Computed values

We ran DFT (r2SCAN) on TaBe2 (Fd-3m) and found that its bulk modulus is 174 GPa.
When ZnAl4O7 (C2/c) is calculated with DFT (r2SCAN), the average Zn vibrational frequency ωav is 182 1/cm, the average Al vibrational frequency ωav is 466 1/cm and the average O vibrational frequency ωav is 505 1/cm.
We ran PBEsol + spin-orbit coupling on Sc2PtAuGe2 (P3m1) and found that its TCR at 300 K is 0.36 % per K, its ρ(77 K) is 4.7 micro-ohm cm, its ρ_wire (8 nm, 300 K, best of three axes) is 43 micro-ohm cm, its 300 K current-weighted mean free path of conduction electrons is 8.9 nm, its Drude scattering time τ at 300 K is 14 fs and its electronic heat conductivity λe at 300 K by the Wiedemann–Franz–Lorenz law is 27 W/(m K).
When Sc11Nb3O24 (P1) is calculated with DFT (r2SCAN), the stiffness coefficient c45 is -8.8 GPa, the stiffness coefficient c46 is 2.9 GPa and the stiffness coefficient c56 is -3.9 GPa.
When glassy silicon calcium oxynitride (Ca/(Si+Ca) = 0.2, N/(N+O) = 0.44) is calculated with r²SCAN+rVV10 (remark: a learned potential made the glass), the density is 2.80 g/cm^3.
When chalcopyrite CuAlS2 is calculated with DFT (r2SCAN), the electron–LO-phonon coupling constant αe is 0.396, the electron polaron binding energy is 22 meV, the electron polaron effective mass is 0.41 m_e, the Fröhlich α (holes) is 0.717, the polaron binding energy Ep (holes) is 39 meV and the polaron mass for holes is 1.3 m_e.
When Mg2SiO4 (Cmc2_1) is calculated with DFT (r2SCAN), the Si-site Vzz is -4.85 ×10²¹ V/m² and the asymmetry parameter η of the Si EFG tensor is 0.23.
We ran hybrid DFT (HSE06) on ScSbSe (P4/nmm) (uniaxially strained by +3% along [001]) and found that its calculated VBM–CBM gap is 0.00 eV.
When MgLa2YN (P4/mmm) (fixed MgLa2InN cell) is calculated with hybrid DFT (HSE06) (remark: without LO-TO splitting), the maximum zone-center phonon frequency (no LO-TO splitting) is 366 1/cm.
We ran r²SCAN+U on ZnVO3 (Pnma) and found that its rms vibrational amplitude of Zn in the a direction at 298 K is 0.081 Å, its rms vibrational amplitude of Zn in the b direction at 298 K is 0.092 Å, its Zn c-axis RMS displacement at 298 K is 0.082 Å, its rms vibrational amplitude of V in the a direction at 298 K is 0.059 Å, its rms vibrational amplitude of V in the b direction at 298 K is 0.065 Å and its V c-axis RMS displacement at 298 K is 0.065 Å.
When FeGa2Al6 (P-62m) is calculated with DFT (r2SCAN), the modulus of rigidity is 47.1 GPa, the Young's modulus (Y) is 120 GPa, the Poisson ratio is 0.28, the density is 4.27 g/cm^3, the inverse volume compressibility is 86.3 GPa and the universal anisotropy is 0.29.
We ran MACE-MPA-0 (machine-learned potential) on Ti6TlSnC2 (Fm-3m) and found that its speed of sound (shear waves, polycrystal) is 3.311 km s⁻¹ and its Debye temperature derived from elastic moduli is 443.7 K.
When Ca3AsP (P21/c) is calculated with r²SCAN+rVV10, the bulk modulus is 45 GPa.
When RuSi2 (P4/mmm) is calculated with SCAN, the mean atomic volume is 14.1 Å^3/atom.
We ran DFT (r2SCAN) on TiCu4Al (Cmmm) and found that its plasma frequency ωp is 3.66 eV, its square root of the mean-square Fermi velocity is 4.58 ×10⁵ m/s, its ρλ is 18.3 ×10⁻¹⁶ Ω m², its ωp,min is 2.99 eV, its maximum plasma energy ħω_p is 3.99 eV and its product of resistivity and electron mean free path along the most favourable axis is 15.6 ×10⁻¹⁶ Ω m².
When Mn2Ru3Zn (P-3m1) is calculated with PBEsol+DMFT, the largest paramagnetic-state d-shell local moment at long times is 3.011 μB and the maximum short-time (τ = 0) d-shell moment is 3.321 μB.
When L12 Pt3Ag (Pm-3m) (uniaxially strained by -0.8% along [001]) is calculated with DFT (r2SCAN), the ⟨vF⟩ is 4.389 10⁵ m/s, the E_strained − E_unstrained is 0.381 meV atom⁻¹ and the uniaxial stress (+ tensile, − compressive) is -0.911 GPa.
We ran r²SCAN+rVV10 on glassy La0.49Hf0.31Al0.2O1.66 (remark: a learned potential made the glass; this method failed its lab check; its conductivities tend to be low) and found that its thermal conductivity at 100 K from Allen-Feldman theory is 0.395 W/(m K), its thermal conductivity at 150 K from Allen-Feldman theory is 0.532 W/(m K), its thermal conductivity at 200 K from Allen-Feldman theory is 0.629 W/(m K), its thermal conductivity at 250 K from Allen-Feldman theory is 0.696 W/(m K), its thermal conductivity at 400 K from Allen-Feldman theory is 0.800 W/(m K) and its thermal conductivity at 500 K from Allen-Feldman theory is 0.831 W/(m K).
When FeAs (Pnma) is measured, the band gap is 0 eV (metallic, no gap). We ran r²SCAN+DMFT at 600 K with a fixed double counting, paramagnetic on MnP-type FeAs (double counting: fixed, kelvin: 600) and found that its gap in the paramagnetic DMFT spectral function is 0.0 eV, its largest PM-state long-lived site magnetic moment along one axis calculated with DMFT is 0.60 μB and its largest DMFT instantaneous local moment m_inst along the spin quantisation axis is 1.80 μB.
When LiBeGaCl4 (P21/m) is calculated with r²SCAN+rVV10, the distance to the convex hull is 94 meV atom⁻¹, the E_coh is 3.50 eV per atom and the density is 2.52 g/cm^3.
We ran HSE06, on the structure from r²SCAN on GdAlNb2O6 (C2/m) and found that its electronic contribution to the relative permittivity at the HSE06 level is 6.35.
When CaMn2Ge2 (I4/mmm) is calculated with DFT (r2SCAN), the net magnetic moment μ is 0.00 μ_B/atom.
We ran r²SCAN+rVV10 with HSE06 band edges on iron on the indium site in BaIn2Se4 (Fddd) (Wyckoff position 32h (0.09, 0.3, 0.25)) (remark: further charges may be stable) and found that its number of unpaired electrons (q = +1) is 4, its number of unpaired electrons (q = 0) is 5 and its number of unpaired electrons (q = -1) is 4.
We ran r²SCAN and r²SCAN+rVV10 on TlCl2 (I41/a) and found that its max. polar LO freq. is 295 1/cm.
Experiment gives PbSiO3 (alamosite, P2/c) a size of the birefringence of 0.021 (single crystal, at 589 nm). Experiment gives PbSiO3 (monoclinic) a refractive index of 1.961 (at 589 nm, anisotropic crystal). We ran DFT (r2SCAN) on PbSiO3 (Pm-3m) and found that its lowest zone-centre optic mode frequency (negative when imaginary) is 121.7 1/cm, its ε∞ (isotropic average) is 5.436, its n∞ (orientational average) is 2.332 and its Δn (ne − no) is 0.000.
We ran WC on a sheet of TaS2 (+1.2% uniaxial strain in its plane, at right angles to a shortest lattice vector) and found that its N(E) within ~0.2 eV of EF is 0.786 states/eV per atom.
We ran DFT (r2SCAN) on Mn2RhSi (F-43m) and found that its minimum Mn–Mn interatomic distance is 2.58 Å, its shortest Mn–Rh bond length is 2.58 Å and its shortest Rh–Si bond length is 2.58 Å.
We ran DFT (r2SCAN) on LaMg (Cmcm) (fixed LaIn cell) (remark: without LO-TO splitting) and found that its maximum zone-center phonon frequency (no LO-TO splitting) is 274 1/cm.
We ran hybrid DFT (HSE06) on the Mg2ZnO3(100) surface (Cmc2_1) (14.7 Å thin film) and found that its average distance from each atom to its closest neighbor is 1.944 Å, its slab thickness between the outermost nuclei is 13.08 Å and its shortest nearest-neighbor distance is 1.890 Å.
When C8H20N6NiS2 (P-1) is calculated with r²SCAN+rVV10, the absolute value of the nuclear quadrupole coupling constant of sulfur is 31.2 MHz and the highest pure quadrupole resonance frequency of sulfur is 15.9 MHz.
When Y5Cu4Ag (P4/mmm) is calculated with DFT (r2SCAN), the bulk modulus is 74 GPa.
When La2ThSe5 (Pnma) is calculated with r²SCAN+rVV10, the distance to the convex hull is 0.0 meV atom⁻¹, the E_coh is 5.82 eV per atom, the density is 6.93 g/cm^3 and the formation energy per atom including spin-orbit coupling is -2.277 eV per atom.